Compound & Space group & Case & Functional & Remark & Result & expt. \\
\hline
ilmenite-type CuVO3 & R-3 & - & r2SCAN with HSE06 band edges & - & p-type Fermi-level pinning energy relative to the valence band maximum 0.40 eV; E$_{C}$ − E$_{F}$ at the n-type dopability limit 0.26 eV & - \\
cubic F$_{12}$K$_{3}$Mn$_{4}$ & Im-3m & - & r2SCAN+U & - & magnetic moment per atom 1.00 Bohr magnetons per atom & - \\
tetragonal Br$_{7}$Cd$_{2}$Rb$_{3}$ & I4/mmm & - & r2SCAN+rVV10 & - & energy offset between the first and second valence bands 0.00 eV & - \\
hexagonal BaIrO$_{3}$ & P6$_{3}$mc & - & DFT (r2SCAN) & - & V/N 14.7 A^3/atom & BaIrO3 (Pm-3m): volume = 13.79 Å³/atom (diffraction) \\
triclinic K$_{4}$O$_{4}$Th & P-1 & - & DFT (r2SCAN) & - & V/N 22.7 A^3/atom & - \\
F-43m gallium phosphide (110) on F-43m aluminum arsenide (110) & - & - & r2SCAN+rVV10 & - & W$_{sep}$ 2.00 J/m^2; shortest interatomic distance across the interface 2.37 Å; interfacial dipole energy 0.15 eV & - \\
rhombohedral La$_{2}$NiO$_{12}$Sr$_{2}$W$_{2}$ & R-3m & at 5 gigapascals & DFT (r2SCAN) & - & maximum site-projected spin moment 1.638 μ_B & La2NiO12Sr2W2 (R-3) at ambient pressure: ordered moment = 1.84 μB (for Ni, 1.7 K, neutron powder diffraction) \\
Rb2PbU3O12 & R-3m & - & r2SCAN shifted to the HSE06 gap & - & zero-frequency electronic refractive index 2.03; electronic contribution to the dielectric constant 4.12; RI at 589 nm 2.13; birefringence Δn at long wavelengths 0.067; birefringence at 589 nm 0.081; constringence 13 & - \\
Fm-3m copper(111) on P-3m1 BaMg$_{2}$Bi$_{2}$(0001) & - & - & r2SCAN+rVV10 & this method failed a lab check: work of separation & W$_{sep}$ 1.49 J/m^2 & - \\
C5H9DyN2O8 & C2221, orthorhombic & - & r2SCAN and r2SCAN+rVV10 & - & electronic contribution to the dielectric constant 2.49; ε$_{ion}$ 3.46; n 1.58; Δn 0.074; R (below E$_{g}$) 0.050; optical polarizability 20.1 Å³ per formula unit & - \\
2H-MoSe$_{2}$ & - & - & Boltzmann equation in r2SCAN+rVV10 & - & fractional contribution of intermode tunnelling to κ$_{ph}$ at T = 300 K from the phonon Boltzmann equation in r2SCAN 0.08 %; lattice thermal conductivity anisotropy κ$_{max}$/κ$_{min}$ at 300 K (dispersion-corrected r2SCAN) 29.9; lowest directional κ$_{L}$ at 300 K (r2SCAN, phonon BTE) 1.64 W/m-K; average frequency-normalised phonon broadening at 300 K from r2SCAN including dispersion interactions 0.3 %; BTE-calculated mean phonon thermal conductivity κ$_{ph}$ at 300 K using the r²SCAN functional 33.26 W/m-K & thermal conductivity = 2.5 W/(m K) (along c, 295 K, time-domain thermoreflectance) \\
monoclinic Hg$_{3}$S$_{2}$Se & Cc & hole transport & r2SCAN+SOC & The undoped crystal's own electrons and holes change the coefficient by 10 μV/K or more up to 10¹⁹ per cm³ at 300 K, up to 10²⁰ at 600 K and up to 10²⁰ at 900 K, and the second set's often at heavier doping and lower temperature too. Those values, of which some even have their sign reversed, hang on the overlap, and on giving electrons and holes the same relaxation time. r2SCAN can close a real gap & maximum power factor per unit relaxation time (PF/τ) at 300 K 12 ×10¹⁰ W/(m K² s); maximum power factor per unit relaxation time (PF/τ) at 600 K 33 ×10¹⁰ W/(m K² s); maximum power factor per unit relaxation time (PF/τ) at 900 K 54 ×10¹⁰ W/(m K² s) & - \\
monoclinic CoO$_{6}$Sr$_{2}$W & C2/m & - & r2SCAN+U & - & band-gap shift per unit pressure -25.5 meV/GPa; computed band-gap deformation potential dE_g/d ln V 3.80 eV; computed dE_g^dir/d ln V 3.16 eV; d ln M/d ln V 0.00; bulk modulus B 149 GPa & - \\
monoclinic GeLa$_{4}$P$_{2}$S & P2/m & - & r2SCAN+rVV10 & - & mean energy of the filled germanium 4p states measured from the Fermi level -0.86 eV; 3p orbital population per P atom (occupied states) 3.9; mean energy of the filled phosphorus 3p states measured from the Fermi level -2.04 eV; 3p orbital population per S atom (occupied states) 4.7; mean energy of the filled sulfur 3p states measured from the Fermi level -3.71 eV & - \\
rhombohedral CdInPS & R3m & terbium dopant on a cadmium site, under the most favorable growth conditions for the defect & r2SCAN+rVV10 with HSE06 band edges & - & ΔH$_{f}$ (E$_{F}$ = E$_{VBM}$ + E$_{g}$/2) 1.13 eV & - \\
Y2Te3 & Fddd & - & r2SCAN+rVV10 & - & average phonon frequency of the Y atoms 132 cm⁻¹; average phonon frequency of the Te atoms 100 cm⁻¹ & - \\
triclinic Ag$_{2}$O$_{4}$RuZn & P-1 & - & DFT (r2SCAN) & - & computed min. direct gap 0.55 eV & - \\
junction between InGaN (In content 31.25%) and InGaN (In content 18.75%), strained to In$_{0.3125}$Ga$_{0.6875}$N (0001) & - & - & HSE06+SOC & - & barrier height for electrons going from In$_{0.3125}$Ga$_{0.6875}$N to In$_{0.1875}$Ga$_{0.8125}$N 0.239 eV; computed bandgap of In$_{0.3125}$Ga$_{0.6875}$N 1.979 eV; computed bandgap of In$_{0.1875}$Ga$_{0.8125}$N 2.329 eV & - \\
monoclinic BaBr$_{6}$Hg & P2/m & - & r2SCAN+rVV10 & - & formation energy from the elements -1.09 eV per atom & - \\
monoclinic CsO$_{8}$PSb$_{2}$ & C2/m & - & r2SCAN shifted to the HSE06 gap & - & n(589 nm, E ⊥ ab) 1.68; refractive index n along [100] at λ = 589 nm 1.71; refractive index n along [010] at λ = 589 nm 1.71 & - \\
orthorhombic HfIrRuZn & Pmmm & - & DFT (r2SCAN) & - & density of states at the Fermi energy including spin-orbit interaction 0.58 per eV per atom; cohesive energy with SOC 5.59 eV per atom & - \\
a-Zr$_{0.8}$Ta$_{0.2}$O$_{2.1}$ deposited on 1L tungsten disulfide & - & - & r2SCAN with hybrid band edges & a learned potential made the glass; this method failed its lab check & barrier height for electrons going from WS$_{2}$ to Zr$_{0.8}$Ta$_{0.2}$O$_{2.1}$ 1.223 eV; barrier height for holes going from WS$_{2}$ to Zr$_{0.8}$Ta$_{0.2}$O$_{2.1}$ 2.236 eV & - \\
hexagonal In$_{2}$N$_{3}$Ta$_{4}$ & P-6m2 & - & HSEsol & - & computed energy gap 0.00 eV & - \\
tetragonal CuLaPt$_{2}$Ti & I-4m2 & - & DFT (r2SCAN) & - & R(450 nm) 49 %; R(550 nm) 49 %; R(633 nm) 48 %; R(650 nm) 49 % & - \\